Simulation summary

According to OFR2, ZnN6 in P21/c has a calculated lowest direct band-gap energy E_dir of 3.791 eV.
At the BLYP level, Mg2GeO4 in Fd-3m shows a calculated lowest direct band-gap energy E_dir of 3.001 eV. As measured, Mg2GeO4 (spinel, Fd-3m) has an optical gap of 5.1 eV (film, spectroscopic ellipsometry).
At the optB88-vdW level, hexagonal Li3Sb in P63/mmc ((0001) plane strained biaxially by +3.6%, remaining dimensions unchanged) shows a calculated lowest direct band-gap energy E_dir of 1.737 eV. Experiment gives Li3Sb (Fm-3m) a smallest direct gap of 3.1 eV (film, optical).
According to DD-r²SCANH, MgZn4SSe4 in I-4m2 has a calculated lowest direct band-gap energy E_dir of 3.217 eV.
At the HSE06 level, ordered ZnS0.2Se0.8 in R3m (ε_biax = -1.2% in the (11-20) plane) shows a calculated lowest direct band-gap energy E_dir of 2.559 eV. As measured, ZnS0.2Se0.8 (P63mc) has a band gap of 2.84 eV (nanostructure, UV-vis absorption edge).
According to HSE06, the (11-20) surface of Cd4Se3Te in R3m (6.6 Å film) has a calculated lowest direct band-gap energy E_dir of 2.248 eV.
According to r²SCAN0, TiPdPb in F-43m has a calculated lowest direct band-gap energy E_dir of 2.377 eV.
According to r2SCAN, Mg14Si5O24 in Pbam (-1% biaxial strain in the (001) plane) has a calculated lowest direct band-gap energy E_dir of 5.926 eV.
At the HSE06+D3 level, Mo3S4Se2 in Cm (at 6 GPa) shows a calculated lowest direct band-gap energy E_dir of 1.544 eV.
At the vdW-DF3-opt2 level, a (110) film of LaCN2F (about 13 Å thick (on the ordered crystal's own axes)) shows a calculated lowest direct band-gap energy E_dir of 3.182 eV.
At the PBEsol level, C12H12Cl4N2Ni in P-1 shows a calculated lowest direct band-gap energy E_dir of 0.590 eV.
According to TASK, InGa2P3 in I-4m2 has a calculated lowest direct band-gap energy E_dir of 2.330 eV.
According to WC, NaGeAs in P63mc (in the unit cell of NaGeP) has a calculated lowest direct band-gap energy E_dir of 1.270 eV.
According to PBEsol, NiZnC6N6 in Fm-3m has a calculated lowest direct band-gap energy E_dir of 3.349 eV.
At the r2SCAN level, SrGeP2O8 in C2/m shows a calculated lowest direct band-gap energy E_dir of 5.443 eV.
According to LAK, SnClI in Pnma (-1% strain applied along the [010] axis) has a calculated lowest direct band-gap energy E_dir of 2.946 eV.
At the r²SCAN+D3(BJ) level, BaHgF4 in P4/mmm shows a calculated lowest direct band-gap energy E_dir of 2.934 eV.
At the mBJ level, SnCdSSe in P2/m shows a calculated lowest direct band-gap energy E_dir of 0.745 eV.
At the HSE06 level, NaMgP in P-6m2 shows a calculated lowest direct band-gap energy E_dir of 1.590 eV.
At the LDA level, ordered Rb0.5K0.5Br0.5I0.5 in P4/mmm (ε_biax = +0.8% in the (110) plane) shows a calculated lowest direct band-gap energy E_dir of 3.720 eV.
At the WC level, ScAlN2 in P3m1 (-2.4% biaxial strain in the (0001) plane, other dimensions held) shows a calculated lowest direct band-gap energy E_dir of 2.895 eV.
According to MN15-L, I2Br in C2 (+1% strain applied along the [010] axis) has a calculated lowest direct band-gap energy E_dir of 1.993 eV.
According to HSE06, RbCaClBr2 in Cmcm has a calculated lowest direct band-gap energy E_dir of 6.064 eV.
At the GW (G₀W₀@r²SCAN) level, NaIrS2 in R3m shows a calculated lowest direct band-gap energy E_dir of 1.872 eV.
According to HSE06, ordered Mg0.5Cd0.5Se in P-4m2 has a calculated lowest direct band-gap energy E_dir of 2.476 eV.
According to DD-RSH-CAM, Ba2BiBr in R-3m (ε_biax = -2% in the (0001) plane) has a calculated lowest direct band-gap energy E_dir of 1.617 eV.
According to DD-RSH-CAM, RbK3S2 in P-4m2 (on the lattice of CsK3S2) has a calculated lowest direct band-gap energy E_dir of 4.311 eV.
At the LDA level, FeSbSe in P21/c shows a calculated lowest direct band-gap energy E_dir of 0.569 eV.
At the r²SCANh level, AgHg2BSe2S2 in Pmn21 shows a calculated lowest direct band-gap energy E_dir of 1.199 eV.
At the DD-r²SCANH level, C5H9NO3S in P1 shows a calculated lowest direct band-gap energy E_dir of 7.794 eV.
At the r2SCAN level, Cd2HfSnO6 in R3 (ε_biax = +1.5% in the (0001) plane) shows a calculated lowest direct band-gap energy E_dir of 2.464 eV.
At the SCAN0 level, MgPb3TeS2Se in P1 shows a calculated lowest direct band-gap energy E_dir of 2.471 eV.